compound & method & volume of the unit cell [Å³] \\
\hline
SrCu2O2 (I41/amd, 20 atoms per cell) & experiment & 294.9 \\